crystal, symmetry, case, functional, remark, theoretical smallest direct gap [eV], lab value
MgZnSe2, R-3m, -, HSEsol, -, 1.539, -
layered LiCoO2, R-3m, at 10 GPa, r²SCAN, -, 1.980, -
Ga2S3, R-3, "(11-20) surface, 9.3 Å film", HSE06@PBE, "doubtful: the cells may differ in a second way, such as a distortion that only some of them made, so their differences needn't come from the stated change", 2.002, bulk Ga2S3 (Cc): band gap 3.2 eV
GeS, -, "2D form, -0.75% uniaxial strain along the shortest lattice vector", PBE+D3, -, 1.976, -
rutile HfO2, P42/mnm, "(001) surface, 11.3 Å film", HSE06@PBE, -, 5.139, bulk HfO2 (phase not stated): smallest direct gap 5.9 eV
Ga4TeSe3, Cm, "sheet, 1 layer", r²SCAN, -, 2.098, -
ordered GaSe0.5S0.5, P-6m2, at a pressure of 3 GPa, HSEsol, -, 2.031, -
TaNbO5, Cm, -2.25% biaxial strain in the (001) plane, r²SCAN, -, 3.596, -
HgZn2SSe2, I-4m2, -, HSE06@PBE, -, 1.406, -
In4BP5, Cm, +2% (001) biaxial strain, PBE, -, 0.502, -
rock-salt CaSe, Fm-3m, +2.25% uniaxial strain along [001], GLLB-SC, -, 4.887, "unstrained CaSe (NaCl type, Fm-3m): smallest direct gap 4.9 eV (single crystal, 2 K, direct gap at X point)"
cubic perovskite BaSnO3, -, at a pressure of 5 GPa, HSE06@PBE, -, 3.421, "BaSnO3 (cubic perovskite, Pm-3m) at ambient pressure: smallest direct gap 3.57 eV (single crystal, 300 K, STEM-EELS)"
delafossite AgInO2, -, -, HSE06@PBE, -, 2.551, "smallest direct gap 3.0 eV (3-layer polytype, powder, diffuse reflectance)"
CaMg2Sb2, P-3m1, "(0001) in-plane biaxial strain of +1%, no out-of-plane cell relaxation", HSE06, -, 1.861, -
AlGa2N2P, I-4m2, -, LDA, -, 0.402, -
cubic AlP, -, at a pressure of 6 GPa, rSCAN, -, 4.098, AlP (F-43m) at ambient pressure: smallest direct gap 3.62 eV (experimental value from Madelung's handbook)
Ba4InNbO8, C2/m, at 12 GPa, HSE06@PBE, -, 4.649, -
Sc2AlN3, I4/mmm, -, PBEsol, doubtful: the gap is so narrow that the bands may be crossed or inverted, 0.272, -
HfSiO4, P21/c, -, TASK, -, 4.553, -
Mg3ZnSe4, C2/m, -, PBE0@PBE, -, 2.708, -
In3GaN4, P-4m2, -, HSEsol, -, 0.858, -
SmSI-type HfNCl, -, "(0001) in-plane biaxial strain of +1.5%, no out-of-plane cell relaxation", r2SCANh, -, 3.493, "unstrained HfNCl (R-3m): smallest direct gap 4.0 eV (powder, optical spectroscopy)"
ordered InP0.5As0.5(110), I-42d, film 8.4 angstroms in thickness, PBE, -, 1.094, -
ordered Ge0.5Si0.5O2, I-4, +1.2% (110) biaxial strain, PBE0@PBE, -, 7.557, -